Calculated properties

At the r2SCAN+rVV10 level, SrTe₃ (Cmcm) shows a minimum ħω_p over polarizations of 0.95 eV, a solar absorptivity of a planar surface of 32 %, a plasmonic FOM (−Re ε/Im ε) at 555 nm of 3.21, a reflectance at 555 nm of 68 % and a reflectivity difference ΔR between polarisations at λ = 555 nm of 74 points. According to r2SCAN+U, MgNi₃Ge₂O₈ (R3̄m) has an enthalpy of formation of -1.86 eV atom⁻¹. At the r2SCAN+rVV10 level, the (001) surface of Th2TlC2Te2 (C2/m) (another cut) shows a surface energy per unit area of 0.61 J m⁻². At the DFT (PBE) level, ZrTiC (R3m) shows an atomic volume of 15.3 Å³/atom. At the DFT (PBEsol) level, cubic lithium antimonide shows an average electron effective mass of 0.37 m_e. According to HSEsol, Rb₂PtCl₅ (P4/mmm) has a theoretical density of 3.76 g/cm^3 and a formation energy with respect to competing phases of 38 meV atom⁻¹. According to SevenNet-0 (machine-learned potential), Ta₂NbAl₉ (C2/m) has a bulk modulus B0 of 128 GPa. According to PET-OMAD-S (machine-learned potential), TaWMoP₃ (P6̄) has a lowest zone-center optical phonon frequency (negative if imaginary) of 143.3 cm⁻¹. At the r2SCAN+rVV10 level, Li₂TiCl₆ (P3̄1m) shows a theoretical density of 2.54 g/cm^3, a formation energy with respect to competing phases of 39 meV atom⁻¹ and a cohesive energy per atom of 3.74 eV atom⁻¹. According to r2SCAN meta-GGA, a (103)-oriented surface of ThRu₂Ge₂ (I4/mmm) has a surface energy per unit area of 1.53 J m⁻². At the r2SCAN meta-GGA level, Sc3PtO (Pm-3m) (no spin) shows an atomic volume of 16.0 Å³/atom. According to DFT-LDA, ScCu₂In (Fm3̄m) (at the lattice parameters of TiCu₂In) has a bulk modulus B0 of 169 GPa. At the DFT (PBEsol) level, YPtGe₂ (Immm) shows a theoretical density of 9.41 g/cm^3 and a density of states at the Fermi level of 0.33 per eV per atom. According to r2SCAN+rVV10, Ge₂SiH (P1) has a minimum CB to CB+1 separation ΔE_min around the CBM of 0.09 eV and a smallest separation ΔE_min to the next band for near-edge hole states of 0.01 eV. At the DFT (PBEsol) level, Sc₂GaAlN₄ (P4/mmm) shows a θD from the mean sound velocity of 864.9 K. At the r2SCAN+rVV10 level, CaSbIO₇ (Imma) shows a theoretical density of 4.83 g/cm^3, a formation energy with respect to competing phases of 92 meV atom⁻¹ and a cohesive energy per atom of 4.04 eV atom⁻¹. According to r2SCAN+rVV10, Cu₄TiS₄ (I4̄2m) has an enthalpy of formation of -0.72 eV atom⁻¹. At the r2SCAN meta-GGA level, Na₂Cu₂MgTe₃ (P6₃mc) shows a net spin moment of 0.00 Bohr magnetons per atom. At the DFT (PBE) level, antifluorite rubidium selenide (Fm3̄m) (under biaxial strain of +2.4% in the (001) plane) shows an atomic volume of 45.9 Å³/atom. When unstrained Rb2Se (Fm-3m) is measured, the volume is 42.97 Å³/atom (diffraction). At the rev-vdW-DF2 level, SnGeF₄ (Aem2) shows a theoretical density of 4.33 g/cm^3. According to r2SCAN meta-GGA, Li2LaCu (Cmcm) has a theoretical density of 4.08 g/cm^3, a formation energy with respect to competing phases of 81 meV atom⁻¹, a cohesive energy per atom of 2.75 eV atom⁻¹ and a density of states at the Fermi level of 0.54 per eV per atom. At the HSE06 hybrid DFT level, Zn3WN4 (Pmn21) shows a calculated direct gap Eg^dir of 4.08 eV. At the optB86b-vdW level, Ti2AgAl (I4/mmm) shows an atomic volume of 16.3 Å³/atom. At the PET-OMat-S (machine-learned potential) level, fcc vanadium dihydride shows an atomic volume of 6.2 Å³/atom. As measured, it has a volume of 6.49 Å³/atom (diffraction). At the r2SCAN meta-GGA level, SrTlIn₃ (I4mm) shows a net spin moment of 0.00 Bohr magnetons per atom. At the rigid-ion Morse (force field) level, ringwoodite (magnesium orthosilicate) (under biaxial strain of -1.6% in the (001) plane) shows an energy difference ΔE with respect to the unstrained lattice of 5.242 meV atom⁻¹ and a direction-averaged in-plane stress σip (positive for tension) of -5.605 GPa. According to r2SCAN meta-GGA, TiCu₂P₂ (P3̄m1) has an enthalpy of formation of -0.60 eV atom⁻¹. At the HSE06 hybrid DFT level, Ba₂AgO₂Cl (R3̄m) shows a calculated direct gap Eg^dir of 4.06 eV. According to DFT (PBE), chalcopyrite zinc tin phosphide (I4̄2d) has a theoretical density of 4.40 g/cm^3, a formation energy with respect to competing phases of -8 meV atom⁻¹ and a cohesive energy per atom of 3.02 eV atom⁻¹. As measured, ZnSnP2 (I-42d) has a density of 4.527 g/cm³ (chalcopyrite, X-ray). According to PBE+D3(BJ), HfTiN2Cl2 (Pmm2) (remark: doubtful) has an εs of 56.6. At the r2SCAN meta-GGA level, NaMgSeCl (Pmc21) shows a net spin moment of 0.00 Bohr magnetons per atom. According to r2SCAN meta-GGA, La₂Mn₂FeGe₅ (P4mm) has a theoretical density of 6.75 g/cm^3, a formation energy with respect to competing phases of 87 meV atom⁻¹, a cohesive energy per atom of 4.31 eV atom⁻¹ and a density of states at the Fermi level of 0.40 per eV per atom.